DFT results

Within PBEsol on HSE06 bands + SOC, rhombohedral BeZnSeTe in R3m, no. 160 is found to have an electron mobility (directional average, 300 K) of 828.5 cm² V⁻¹ s⁻¹, an electron mobility perpendicular to the c axis at 300 K of 826.9 cm² V⁻¹ s⁻¹, a 300 K electron mobility along the crystallographic c-axis of 831.7 cm² V⁻¹ s⁻¹, a μe along the stress axis at 300 K of 831.7 cm² V⁻¹ s⁻¹, a μn (⊥ stress, avg., 300 K) of 826.9 cm² V⁻¹ s⁻¹ and a directionally averaged hole mobility at 300 K of 241.7 cm² V⁻¹ s⁻¹.
Al2PSb in P-4m2 (+2% uniaxial strain along [100]) was studied in PBEsol on HSE06 bands + SOC (remark: doubtful), where its electron mobility (directional average, 300 K) equals 851.4 cm² V⁻¹ s⁻¹, its μn (⊥ stress, avg., 300 K) equals 757.5 cm² V⁻¹ s⁻¹, its directionally averaged hole mobility at 300 K equals 493.5 cm² V⁻¹ s⁻¹, its hole mobility parallel to the applied stress at 300 K equals 211.9 cm² V⁻¹ s⁻¹ and its 300 K mobility of holes averaged over directions perpendicular to the stress equals 634.3 cm² V⁻¹ s⁻¹.
wurtzite InN in P63mc was studied in PBEsol on HSE06 bands + SOC, where its electron mobility (directional average, 300 K) equals 4962 cm² V⁻¹ s⁻¹, its electron mobility perpendicular to the c axis at 300 K equals 5190 cm² V⁻¹ s⁻¹, its 300 K electron mobility along the crystallographic c-axis equals 4507 cm² V⁻¹ s⁻¹, its electron mobility μn (avg. in strained plane, T = 300 K) equals 5190 cm² V⁻¹ s⁻¹, its mobility of electrons along the normal to the strained plane at T = 300 K equals 4507 cm² V⁻¹ s⁻¹ and its directionally averaged hole mobility at 300 K equals 51.09 cm² V⁻¹ s⁻¹. Experimentally, InN (P63mc) has an electron mobility of 3200 cm²/(V s) (wurtzite, 298 K, low doping) and a hole mobility of 30 cm²/(V s) (wurtzite, 300 K).
trigonal ordered Ga0.5In0.5P in P3m1, no. 156 was studied in PBEsol on HSE06 bands + SOC, where its electron mobility (directional average, 300 K) equals 1903 cm² V⁻¹ s⁻¹, its electron mobility perpendicular to the c axis at 300 K equals 2105 cm² V⁻¹ s⁻¹, its 300 K electron mobility along the crystallographic c-axis equals 1498 cm² V⁻¹ s⁻¹, its directionally averaged hole mobility at 300 K equals 170.7 cm² V⁻¹ s⁻¹ and its 300 K hole mobility along the crystallographic c axis equals 109.9 cm² V⁻¹ s⁻¹. When Ga0.5In0.5P (alloy, F-43m) is measured, the electron mobility is 3000 cm²/(V s) (2e+15 carriers per cm³, 300 K, n-type, undoped) and the hole mobility is 40 cm²/(V s) (1e+18 carriers per cm³, 300 K, p-type, Zn-doped).
cubic Mg2Si (-0.8% isotropic strain within the (001) plane) was studied in PBEsol on HSE06 bands + SOC, where its electron mobility (directional average, 300 K) equals 567.0 cm² V⁻¹ s⁻¹, its electron mobility μn (avg. in strained plane, T = 300 K) equals 516.9 cm² V⁻¹ s⁻¹, its mobility of electrons along the normal to the strained plane at T = 300 K equals 667.1 cm² V⁻¹ s⁻¹, its directionally averaged hole mobility at 300 K equals 175.3 cm² V⁻¹ s⁻¹, its 300 K average hole mobility in the plane of the applied strain equals 182.1 cm² V⁻¹ s⁻¹ and its μh (300 K, perpendicular to the strained plane) equals 161.6 cm² V⁻¹ s⁻¹. In experiments on unstrained Mg2Si (Fm-3m), the hole mobility is 65 cm²/(V s) (300 K, Hall mobility). In experiments on unstrained Mg2Si (antifluorite, Fm-3m), the electron mobility is 400 cm²/(V s).
rhombohedral Al4C3 (+0.8% uniaxial deformation along [0001]) was studied in PBEsol on HSE06 bands + SOC, where its electron mobility (directional average, 300 K) equals 281.4 cm² V⁻¹ s⁻¹, its μe along the stress axis at 300 K equals 170.2 cm² V⁻¹ s⁻¹, its μn (⊥ stress, avg., 300 K) equals 336.9 cm² V⁻¹ s⁻¹, its directionally averaged hole mobility at 300 K equals 23.30 cm² V⁻¹ s⁻¹, its hole mobility parallel to the applied stress at 300 K equals 10.80 cm² V⁻¹ s⁻¹ and its 300 K mobility of holes averaged over directions perpendicular to the stress equals 29.55 cm² V⁻¹ s⁻¹.
Within PBEsol on HSE06 bands + SOC, trigonal SrGaGeH in P3m1, no. 156 (+2% isotropic strain within the (0001) plane) is found to have an electron mobility (directional average, 300 K) of 232.0 cm² V⁻¹ s⁻¹, an electron mobility μn (avg. in strained plane, T = 300 K) of 316.5 cm² V⁻¹ s⁻¹, a mobility of electrons along the normal to the strained plane at T = 300 K of 63.08 cm² V⁻¹ s⁻¹, a directionally averaged hole mobility at 300 K of 409.5 cm² V⁻¹ s⁻¹, a 300 K average hole mobility in the plane of the applied strain of 449.6 cm² V⁻¹ s⁻¹ and a μh (300 K, perpendicular to the strained plane) of 329.3 cm² V⁻¹ s⁻¹.
antifluorite Na2Se in Fm-3m, no. 225 (+1% isotropic strain within the (001) plane) was studied in PBEsol on HSE06 bands + SOC, where its electron mobility (directional average, 300 K) equals 97.33 cm² V⁻¹ s⁻¹, its electron mobility μn (avg. in strained plane, T = 300 K) equals 98.06 cm² V⁻¹ s⁻¹ and its mobility of electrons along the normal to the strained plane at T = 300 K equals 95.89 cm² V⁻¹ s⁻¹.
Within PBEsol on HSE06 bands + SOC, zinc-blende CdTe in F-43m (+2.4% uniaxial strain along [110]) is found to have an electron mobility (directional average, 300 K) of 1288 cm² V⁻¹ s⁻¹, a μe along the stress axis at 300 K of 1295 cm² V⁻¹ s⁻¹, a μn (⊥ stress, avg., 300 K) of 1284 cm² V⁻¹ s⁻¹, a directionally averaged hole mobility at 300 K of 135.3 cm² V⁻¹ s⁻¹, a hole mobility parallel to the applied stress at 300 K of 86.81 cm² V⁻¹ s⁻¹ and a 300 K mobility of holes averaged over directions perpendicular to the stress of 159.6 cm² V⁻¹ s⁻¹. Measurements on unstrained CdTe (F-43m) find an electron mobility of 1100 cm²/(V s) (maximum value). Measurements on unstrained CdTe (zinc blende, F-43m) find a hole mobility of 100 cm²/(V s) (approximate).
Within PBEsol on HSE06 bands + SOC, tetragonal TiSi3C4 in P-4m2, no. 115 (+2% isotropic strain within the (001) plane) is found to have an electron mobility (directional average, 300 K) of 1525 cm² V⁻¹ s⁻¹, an electron mobility μn (avg. in strained plane, T = 300 K) of 1961 cm² V⁻¹ s⁻¹, a directionally averaged hole mobility at 300 K of 129.1 cm² V⁻¹ s⁻¹, a 300 K average hole mobility in the plane of the applied strain of 117.2 cm² V⁻¹ s⁻¹ and a μh (300 K, perpendicular to the strained plane) of 152.9 cm² V⁻¹ s⁻¹.
rhombohedral ordered Sc0.5Al0.5N in R3m, no. 160 (-0.5% uniaxial deformation along [1-100]) was studied in PBEsol on HSE06 bands + SOC, where its electron mobility (directional average, 300 K) equals 33.81 cm² V⁻¹ s⁻¹, its μe along the stress axis at 300 K equals 26.90 cm² V⁻¹ s⁻¹ and its μn (⊥ stress, avg., 300 K) equals 37.27 cm² V⁻¹ s⁻¹.
cubic BeTe in F-43m, no. 216 (at a pressure of 2 GPa) was studied in PBEsol on HSE06 bands + SOC, where its electron mobility (directional average, 300 K) equals 544.5 cm² V⁻¹ s⁻¹ and its directionally averaged hole mobility at 300 K equals 757.1 cm² V⁻¹ s⁻¹. As measured, BeTe (zincblende, F-43m) at ambient pressure has a hole mobility of 20 cm²/(V s) (298 K).
MgGeN2 in R3m was studied in PBEsol on HSE06 bands + SOC, where its electron mobility (directional average, 300 K) equals 882.8 cm² V⁻¹ s⁻¹, its electron mobility perpendicular to the c axis at 300 K equals 983.2 cm² V⁻¹ s⁻¹, its 300 K electron mobility along the crystallographic c-axis equals 681.9 cm² V⁻¹ s⁻¹, its electron mobility μn (avg. in strained plane, T = 300 K) equals 983.2 cm² V⁻¹ s⁻¹ and its mobility of electrons along the normal to the strained plane at T = 300 K equals 681.9 cm² V⁻¹ s⁻¹.
Sc2GaN3 in I4/mmm (-1.5% uniaxial strain along [001]) was studied in PBEsol on HSE06 bands + SOC, where its electron mobility (directional average, 300 K) equals 185.4 cm² V⁻¹ s⁻¹, its μe along the stress axis at 300 K equals 21.30 cm² V⁻¹ s⁻¹, its μn (⊥ stress, avg., 300 K) equals 267.4 cm² V⁻¹ s⁻¹, its directionally averaged hole mobility at 300 K equals 132.5 cm² V⁻¹ s⁻¹, its hole mobility parallel to the applied stress at 300 K equals 83.17 cm² V⁻¹ s⁻¹ and its 300 K mobility of holes averaged over directions perpendicular to the stress equals 157.2 cm² V⁻¹ s⁻¹.
Within PBEsol on HSE06 bands + SOC, trigonal BeZnS2 in P3m1, no. 156 (-1% uniaxial deformation along [0001]) is found to have an electron mobility (directional average, 300 K) of 78.99 cm² V⁻¹ s⁻¹, a μe along the stress axis at 300 K of 67.82 cm² V⁻¹ s⁻¹, a μn (⊥ stress, avg., 300 K) of 84.57 cm² V⁻¹ s⁻¹, a directionally averaged hole mobility at 300 K of 52.41 cm² V⁻¹ s⁻¹, a hole mobility parallel to the applied stress at 300 K of 38.38 cm² V⁻¹ s⁻¹ and a 300 K mobility of holes averaged over directions perpendicular to the stress of 59.43 cm² V⁻¹ s⁻¹.
Within PBEsol on HSE06 bands + SOC, trigonal InAl2N3 in P3m1, no. 156 (+3% isotropic strain within the (0001) plane) is found to have an electron mobility (directional average, 300 K) of 988.1 cm² V⁻¹ s⁻¹, an electron mobility μn (avg. in strained plane, T = 300 K) of 1004 cm² V⁻¹ s⁻¹, a mobility of electrons along the normal to the strained plane at T = 300 K of 956.8 cm² V⁻¹ s⁻¹, a directionally averaged hole mobility at 300 K of 28.77 cm² V⁻¹ s⁻¹, a 300 K average hole mobility in the plane of the applied strain of 42.40 cm² V⁻¹ s⁻¹ and a μh (300 K, perpendicular to the strained plane) of 1.511 cm² V⁻¹ s⁻¹.